Computed values

| compound | space group | system | functional | remark | theoretical VBM–CBM gap [eV] | measured |
|---|---|---|---|---|---|---|
| Sr3Au4In | Immm | - | r2SCAN | - | 0.00 | - |
| Sr3PaV2O9 (strontium protactinium vanadium oxide) | P1 | - | HSE06 | - | 1.83 | - |
| SrPb2O2I2 | C2/m | - | CAM-B3LYP | - | 6.02 | - |
| Cu2GaAlO4 (copper gallium aluminum oxide) | P-3m1 | - | HSE06 | - | 2.89 | CuAl0.5Ga0.5O2 (alloy, R-3m): band gap 2.84 eV (optical absorption) |
| ordered HfS0.5Se1.5 | P2/m | - | HISS+SOC | - | 1.35 | HfS0.5Se1.5 (alloy, P-3m1): band gap 1.35 eV (300 K, optical absorption edge) |
| Sc2TiO5 (scandium titanium oxide) | C2/m | - | HSE06 | - | 4.04 | - |
| Ca9Y3Co4O24 | P1 | - | HSE06 | - | 1.43 | - |
| ordered Mg0.1875Zn0.8125 | Amm2 | - | r2SCAN | - | 0.00 | - |
| HfV2MoO6 (hafnium vanadium molybdenum oxide) | R3 | - | r²SCAN+U | - | 0.94 | - |
| YAsSe | I4/mmm | - | HSE06 | - | 0.00 | - |
| Cd4Mg3Se2Te5 | R3m | - | revPBE0 | - | 2.17 | - |
| W16AgAu | C2/m | - | PBEsol | - | 0.00 | - |
| MnAlSi (manganese aluminum silicide) | Pnma | - | HSE06 | - | 1.93 | - |
| monoclinic AgCNS | - | uniaxial [100] strain of -3% | GW (G₀W₀@r²SCAN) | - | 3.85 | AgCNS (C2/c): band gap 3.4 eV (powder, nanostructure, diffuse reflectance) |
| MnFeZn2 intermetallic | I4/mmm | at a pressure of 3 GPa | HSE06 | - | 0.00 | - |
| Na2CmF6 | P-3 | - | HSE06 | - | 2.03 | - |
| URh2Si2 | Fmmm | +0.75% biaxial strain in the (110) plane | PBEsol | - | 0.00 | - |
| NiCd3O4 | Pmmm | - | HSE06 | - | 1.13 | - |
| LiNb3Rh4Bi4 | I-42m | - | HSE06 | - | 0.96 | - |
| Sr3WS6 (strontium tungsten sulfide) | C2/m | - | SCAN0 | - | 1.88 | - |
| Rb2CdZn3F12 (rubidium cadmium zinc fluoride) | R-3m | - | HSE06 | - | 0.00 | - |
| Cd4SSe2Te | R3m | -2% biaxial strain in the (10-10) plane | HISS | - | 1.14 | - |
| GaAlBSb3 | Cm | - | M06-SX | - | 0.71 | - |
| CsRbNaAs (cesium rubidium sodium arsenide) | P-3m1 | - | HSE06 | - | 0.86 | - |
| Cs2BeO2 (cesium beryllium oxide) | I4/mmm | - | BEEF-vdW | - | 2.90 | - |
| BaZnAl3 intermetallic | - | slab model of the (100) surface, roughly 13 angstroms thick | HISS | - | 0.00 | - |
| K2SrPaSe4 (potassium strontium protactinium selenide) | P2/m | - | r²SCAN+rVV10 | - | 0.86 | - |
| Er3Ga5O12 garnet | - | - | r2SCAN | 4f levels left out | 4.24 | - |
| CuFeAlO4 | P21 | - | r²SCAN+U | - | 1.88 | - |
| tellurium dioxide | C2 | at a pressure of 1.5 GPa | HSE06 | - | 4.28 | TeO2 (amorphous) at ambient pressure: optical gap 3.79 eV (bulk glass) |
| cubic CABB | - | - | HSE06 | - | 2.07 | band gap 2.19 eV (elpasolite (double perovskite), powder, indirect) |
| CsClF6 | R-3m | uniaxial [11-20] strain of +2% | r2SCAN | - | 3.50 | - |